Calculated properties

| Compound | Symmetry | Case | Method | Atomic volume [Å3/atom] | experimental value |
|---|---|---|---|---|---|
| Cd5 O1 S4 | I4̄m2 | - | r²SCAN | 23.1 | - |
| F1 O1 V1 | Pmn2₁ | - | r2SCAN+U | 11.0 | - |
| Al2NP | R-3m | - | r²SCAN | 11.8 | - |
| rock-salt CaSe | Fm-3m | -1% biaxial strain in the (001) plane | GGA-PBEsol | 24.8 | - |
| Cs3Mo2F9 | P63/mmc | - | r2SCAN+U | 20.7 | - |
| Ag2La2Ti3O10 | I4/mmm | - | r²SCAN | 12.5 | volume 12.43 Å³/atom (diffraction) |
| Si | - | at 2 GPa | PET-OMAD-S (machine-learned potential) | 19.6 | Si (Fd-3m) at ambient pressure: volume 20.02 Å³/atom (298 K, diffraction) |
| Hf1 Se1 Si1 | P4/nmm | - | r2SCAN+D4 | 18.2 | volume 18.27 Å³/atom (diffraction) |